Calculated properties

When In6SbO12 in R-3, #148 is calculated with r2SCAN, the compression modulus is 172 GPa.
When VNi8 in I4/mmm is calculated with MACE-MPA-0 (machine-learned potential), the compression modulus is 212 GPa.
We ran r2SCAN+U on La2NiRhO6 in C2/m, #12 and found that its compression modulus is 172 GPa.
When Pb3SnO in Pm-3m is calculated with MACE-MPA-0 (machine-learned potential), the compression modulus is 64 GPa.
We ran r2SCAN on CaZr2Ir3 in P4/mmm and found that its compression modulus is 132 GPa.
When Rh2CoSi in I4/mmm, #139 is calculated with PET-OMat-S (machine-learned potential), the compression modulus is 206 GPa.
When AgAu4Zn2Al in R-3m, #166 is calculated with r2SCAN, the compression modulus is 127 GPa.
When Ca2Ge7O16 in P-4b2, #117 is calculated with r2SCAN, the compression modulus is 124 GPa.
We ran LAK on ZrGeO4 in I41/a and found that its compression modulus is 218 GPa. As measured, it has a bulk modulus of 238 GPa (high-pressure angle-dispersive powder X-ray diffraction).
When cubic diamond (C) is calculated with PET-OMAD-S (machine-learned potential), the compression modulus is 424 GPa. In experiments on C (Fd-3m), the bulk modulus is 442 GPa (diamond, ultrasonic measurement).
When Y9Mg3C2 in P-3m1 is calculated with r2SCAN, the compression modulus is 54 GPa.
We ran r2SCAN on Ta2MnPt9 in P4/mmm, #123 and found that its compression modulus is 254 GPa.
We ran r2SCAN on CaYRh4 in F-43m, #216 and found that its compression modulus is 153 GPa.
When Rh2ZrGa in I4/mmm, #139 is calculated with r2SCAN, the compression modulus is 197 GPa.
We ran r2SCAN on ordered Hf0.5Zr0.5O2 in I41md, #109 and found that its compression modulus is 195 GPa.
We ran r2SCAN+rVV10 on MnTi2Te6 in P-3m1, #164 and found that its compression modulus is 30 GPa.
We ran r2SCAN on NbNi2Zn in Pmmn, #59 and found that its compression modulus is 193 GPa.
When Zr4Ni4GaGe2As in I-42m, #121 is calculated with r2SCAN, the compression modulus is 147 GPa.
When BaVS3 in Cc, #9 is calculated with r2SCAN, the compression modulus is 36 GPa.
We ran r2SCAN on Ni5CuAl2 in I4/mmm, #139 and found that its compression modulus is 197 GPa.
When Ba2TaO3N in Immm, #71 is calculated with r2SCAN, the compression modulus is 123 GPa.
When ordered Ge0.5Sn0.5O2 in P2/c, #13 is calculated with PET-OMAD-S (machine-learned potential), the compression modulus is 204 GPa.
When Mg in Fd-3m, #227 is calculated with PBEsol, the compression modulus is 35 GPa. In experiments on Mg (P63/mmc), the bulk modulus is 35.5 GPa.
When Y3ReB7 in Cmcm, #63 is calculated with r2SCAN, the compression modulus is 175 GPa.
We ran r2SCAN+rVV10 on Ba2Te3 in P-1, #2 and found that its compression modulus is 29 GPa.
We ran r2SCAN on LiRuSn4 in I4/mcm, #140 and found that its compression modulus is 78 GPa.
When Y3IrPt2Sn3 in P-62m is calculated with r2SCAN, the compression modulus is 123 GPa.
We ran PBEsol on Ta2W3V4 in P-3m1, #164 and found that its compression modulus is 238 GPa.
When Ca3Al2Si3O12 in Ia-3d is calculated with revPBE+D3, the compression modulus is 159 GPa. Experimentally, it has a bulk modulus of 169.1 GPa (grossular).
We ran PET-OMat-S (machine-learned potential) on TaCr2CN2 in P3m1 and found that its compression modulus is 319 GPa.
When AlTi4N3 MAX phase is calculated with LAK, the compression modulus is 210 GPa. In the lab, it shows a bulk modulus of 185 GPa (sound velocities).
When BaLaAl4 in F-43m, #216 is calculated with r2SCAN, the compression modulus is 56 GPa.